At the r²SCAN level, Ti4GaAl (No. 123) shows a spectral width of the indefinite-permittivity range of 0.02 eV and an average interband dielectric loss factor ε″ over the 800–2500 nm band of 31.
According to HSE06, Ca2CdP2 (No. 36) has a theoretical min. direct gap of 2.05 eV and a theoretical band gap including spin-orbit coupling of 2.01 eV. As measured, it has an optical gap of 1.98 eV (at an unstated temperature, by optical measurements).
According to r²SCAN, the (001) surface of Ag8Cu (C2/m) (10.7 Å film) has a theoretical energy band gap of 0.00 eV.
At the HSE06 with spin-orbit coupling where it matters, over all directions level, In4Se3S (No. 160) (carriers: electrons) shows an electron effective mass of 0.15 m_e.
According to r2SCAN+rVV10, AgAlSiSe4 (I-4) has a number of 4d electrons per silver atom in filled states of 9.9, a DOS-weighted average of E − E_VBM over occupied Ag 4d states of -2.85 eV, a number of 3p electrons per aluminum atom in filled states of 1.7, a number of 3p electrons per silicon atom in filled states of 2.3, a number of 4p electrons per selenium atom in filled states of 4.6 and a DOS-weighted average of E − E_VBM over occupied Se 4p states of -2.58 eV.
At the r²SCAN level, Y4MgAl12 (No. 229) shows a reflectance at a wavelength of 450 nm of 67 %, a reflectance at a wavelength of 550 nm of 66 %, a reflectance at a wavelength of 633 nm of 64 % and a reflectance at a wavelength of 650 nm of 64 %.
According to r²SCAN, Li2AgIn8 (No. 123) has a plasma frequency of 6.83 eV, an RMS Fermi velocity of 11.0 ×10⁵ m/s, an electrical resistivity times electron MFP of 12.1 ×10⁻¹⁶ Ω m², a smallest principal plasma frequency of 6.53 eV, a maximum Drude plasma frequency of 6.98 eV and a best-axis ρλ of 11.7 ×10⁻¹⁶ Ω m².
At the HSE06 level, a (100)-oriented NaBa4Sb3O12 surface (No. 229) (terminated by half a layer of Ba4O2 over O, from the bulk band edges) shows a surface ionisation energy of 5.05 eV.